DFT results

compound	space group	case	measured	theory	remark	result
La₃Ge₅	Cmcm, no. 63	-	-	r2SCAN	-	absorption of a small sphere in water (400 to 700 nm) 12 μm²/μm³; absorption of a small sphere in water (700 to 1350 nm) 6.0 μm²/μm³
AlO(OH)	P21/m	-	AlO(OH) (Pmn21): shear modulus 145.2 GPa (single crystal, Brillouin scattering)	r2SCAN+rVV10	-	shear modulus 72 GPa; Young's modulus 183 GPa
Dy(101̄1) on top of AgAlSe₂(101)	-	-	-	r2SCAN+rVV10	-	shortest distance across 2.69 Å; interface dipole -0.998 eV
CdInPSe	R3m, no. 160	-	-	r2SCAN	-	mean electron effective mass 0.08 m_e
CeVO₄Cl	C2/m, no. 12	T/K = 600	-	r2SCAN	-	lattice thermal conductivity (a) 1.7 W/(m K); lattice thermal conductivity (b) 1.3 W/(m K); lattice thermal conductivity (c) 1.9 W/(m K)
AgAu2InSn2	P-4m2	-	-	PBEsol	-	bulk modulus 83 GPa
amorphous Zn76Ga9Sn8Al7 oxide	-	-	-	r2SCAN with HSE06's shift	a learned potential made the glass	refractive index at 633 nm 2.007
La3Tc2O10	C2/m	-	-	r2SCAN	-	field gradient Vzz (Tc) 5.51 ×10²¹ V/m²; field gradient's asymmetry (Tc) 0.29; quadrupole coupling size (Tc) 17.2 MHz; highest NQR line (Tc) 2.84 MHz
EuMgCdP₂	P3m1, no. 156	-	-	r2SCAN+U	-	mean spins with what they induce (Eu) 6.99 μB
Ho₂Ni₂In	P4/mbm, no. 127	-	-	r2SCAN	-	width of hyperbolic range 0.00 eV; mean interband ε2 from 800 to 2500 nm 43
AlCrF6	R-3	-	-	r2SCAN+U	-	calculated band gap 3.86 eV
Ag₂ScInO₄	P3̄m1, no. 164	-	-	r2SCAN	-	energy above hull 3 meV/atom; cohesive energy 4.81 eV/atom; density 6.40 g/cm³
Y2HfO5	Cmcm	electrons	-	HSE06 with spin–orbit coupling	-	Seebeck coefficient at 300 K (doping 1e+18 per cm³) -407 μV/K; Seebeck coefficient at 300 K (doping 1e+19 per cm³) -216 μV/K; Seebeck coefficient at 300 K (doping 1e+20 per cm³) -70 μV/K
double perovskite Ba₂HoSbO₆	-	-	-	r2SCAN	-	electrons per atom (filled shells, Sb 5p) 1.1; band centre from the valence band top (filled shells, Sb 5p) -4.03 eV; electrons per atom (filled shells, O 2p) 5.1; band centre from the valence band top (filled shells, O 2p) -1.67 eV
NbMo₃Se₇Te	P3m1, no. 156	-	-	HSE06+D3(BJ)	doubtful: it includes the strain energy of another functional's geometry	formation energy -0.72 eV/atom
Zr3NiIr2Ga3	P-62m	-	-	r2SCAN	-	calculated band gap with spin-orbit coupling 0.00 eV
CoSi₂(110) contact to Dy₂O₃(110)	-	-	-	r2SCAN+rVV10 with HSE06 band edges	this method failed a lab check: a barrier's change between two metals on one substrate; 4f levels left out	electron barrier 1.59 eV; hole barrier 3.90 eV
MgSi₂B₁₂	Pnma, no. 62	aluminum at the silicon position (AlSi), direct coordinates 0.08 0.25 0.87, Wyckoff symbol 4c	-	r2SCAN with HSE06 band edges	-	emission width at 300 K (electron capture at charge 0) 0.37 eV
K₂NaSnAs₂	Ibam, no. 72	-	-	r2SCAN+rVV10	-	states at Fermi level with spin-orbit coupling 0.26 per eV per atom
GaOF	P41212	-	-	r2SCAN	-	bulk over shear modulus 2.98; longitudinal sound speed 5.10 km/s; transverse sound speed 2.46 km/s; mean sound speed 2.76 km/s; Debye temperature 368 K; minimum lattice thermal conductivity 1.1 W/(m K)
Ta₂Sn₂S₇Se	P3m1, no. 156	-	-	r2SCAN+D3(BJ)	-	lowest optical phonon at the zone centre (negative if imaginary) 17.56 cm⁻¹
Sr₂Ca	Cm, no. 8	-	-	r2SCAN	-	cohesive energy 1.86 eV/atom; density 2.28 g/cm³
Ca₃InSn₂	P4/mmm, no. 123	-	-	r2SCAN	-	electrons per atom (filled shells, In 5s) 1.6; band centre from the Fermi level (filled shells, In 5s) -5.33 eV; electrons per atom (filled shells, In 5p) 2.6; band centre from the Fermi level (filled shells, In 5p) -1.75 eV; electrons per atom (filled shells, Sn 5s) 1.8; band centre from the Fermi level (filled shells, Sn 5s) -7.25 eV
Zr₃ZnO	Cmcm, no. 63	(001) facet, terminated by Zr over O	-	r2SCAN	-	work function 3.41 eV